Simulation summary

At the r2SCAN+rVV10 level, PaSb2 (space group P4/nmm, #129) shows a log moment slope with log volume of 24.6 and a hydrostatic bulk modulus of 78.6 GPa.
According to DFT-PBEsol, ZnAu2Ga (space group P6_3/mmc, #194) has a density of states within about 0.2 eV of the Fermi level of 0.196 states/eV per atom.
According to r2SCAN+U, K3MoO4 (space group Pmn21) has a magnetisation of 0.069 T.
According to DFT-r2SCAN, Ba2ZnGe2O7 (space group P-421m) has a strongest Raman line of 762 cm-1, a strongest Raman line percent of area of 33, a strongest Raman line efficiency of 85 ×10⁻⁹ per cm per sr, a total Raman efficiency of 260 ×10⁻⁹ per cm per sr and a mean electronic permittivity of 3.14.
According to HSE06 with spin–orbit coupling, holes in Li3NbO4 (space group Pmn2_1, #31) (remark: The holes are so heavy that they may hop rather than move in bands, which the calculation assumes) has a highest power factor over relaxation time (300 K) of 18 ×10¹⁰ W/(m K² s), a highest power factor over relaxation time (600 K) of 25 ×10¹⁰ W/(m K² s) and a highest power factor over relaxation time (900 K) of 27 ×10¹⁰ W/(m K² s).
According to DFT-HSE06, LaUCl6 (space group P-6, #174) has a sizes of the largest moments within atomic spheres (U) of 2.78 μB.
According to r2SCAN+rVV10, amorphous Al67Si27Zr6 oxide (remark: a learned potential made the glass) has an electronic dielectric constant of 2.74 and a static dielectric constant of 7.54.
At the HSE06+D3(BJ) level, gray As (space group R-3m, #166) shows a volume of 20 Å³ per atom. When As (R-3m) is measured, the volume is 21.30 Å³/atom (4 K, diffraction).